Crystal  Space group  Method  Remark  Result  experiment
orthorhombic lithium cuprate (Li₂CuO₂)  No. 71  r²SCAN+U  -  formation energy -1.6 eV per atom  formation enthalpy = -780.6 kJ/mol, or -1.618 eV/atom (powder, 298 K, HCl solution calorimetry at room temperature)
glassy Si₀.₁₄B₀.₄₅C₀.₂₈N₀.₁₃ (ρ = 1.925 g/cm³)  -  r²SCAN+rVV10  a learned potential made the glass  Young's modulus 165.127 GPa; mean bond length 1.682 Å; formation energy -0.027 eV/atom; pressure -4.178 GPa  -
tetragonal Ca1 Mn1 O4 Sr1  No. 107  r²SCAN+U  -  largest atomic moment 2.51 μB; magnetisation 0.00 T; lead of parallel spins over the best other order -61 meV per magnetic atom  -
tetragonal Hf2 Pt9 Sc1  No. 123  r2SCAN  -  resistivity times mean free path along worst axis 25.5 ×10⁻¹⁶ Ω m²  -
orthorhombic Ba1 Ca2 N4 W1  No. 31  r2SCAN  -  bulk over shear modulus 3.15; longitudinal sound speed 4.77 km/s; transverse sound speed 2.25 km/s; mean sound speed 2.53 km/s; Debye temperature 286 K; minimum lattice thermal conductivity 0.74 W/(m K)  -
monoclinic Ag2 K2 Np1 S4  No. 12  r2SCAN  -  electron density of states mass 9.4 m_e; effective density of conduction states at 300 K 7.3e+20 per cm³; distance to the next conduction band of its spin 0.00 eV; hole mass 1.3 m_e; hole density of states mass 2.4 m_e; effective density of valence states at 300 K 9.2e+19 per cm³  -
trigonal Ni1 O6 Sn1 Te1  No. 163  r²SCAN+U  -  rms displacement along one axis at 0 K (Ni) 0.037 Å; rms displacement along one axis at 0 K (Sn) 0.029 Å; rms displacement along one axis at 0 K (Te) 0.027 Å; rms displacement along one axis at 0 K (O) 0.052 Å  -
monoclinic Bi1 Pd1 Sb1  No. 11  r²SCAN+rVV10  -  formation energy -0.2 eV per atom  -
Se4O9  R-3  rVV10  doubtful: two programs disagree under rVV10  theoretical band gap 1.2 eV  -
MgSc3Ir2  P4/mmm  r2SCAN  -  resistivity times mean free path, ρλ (along c) 13.79 10⁻¹⁶ Ω m²  -
orthorhombic La1 Mg1 Rh1  No. 62  r2SCAN  -  quadrupole coupling size (Mg) 1.87 MHz; highest NQR line (Mg) 0.535 MHz; field gradient Vzz (Rh) -8.88 ×10²¹ V/m²; field gradient's asymmetry (Rh) 0.19  -
Rb2TaSeCl5  I4mm  r²SCAN+rVV10  -  energy above hull 0.0 meV/atom; cohesive energy 4.02 eV/atom; density 4.00 g/cm³; formation energy with spin-orbit coupling -1.876 eV/atom  -